r2SCAN fit to orders, Monte Carlo predicts that NbMnP (niobium manganese phosphide) (space group Pnma, No. 62) (transition: Néel) (remark: from a model that lacks a coupling along its rows) has a Néel temperature from energy mapping of 736 K. Measurements on it find a Néel temperature of 233 K.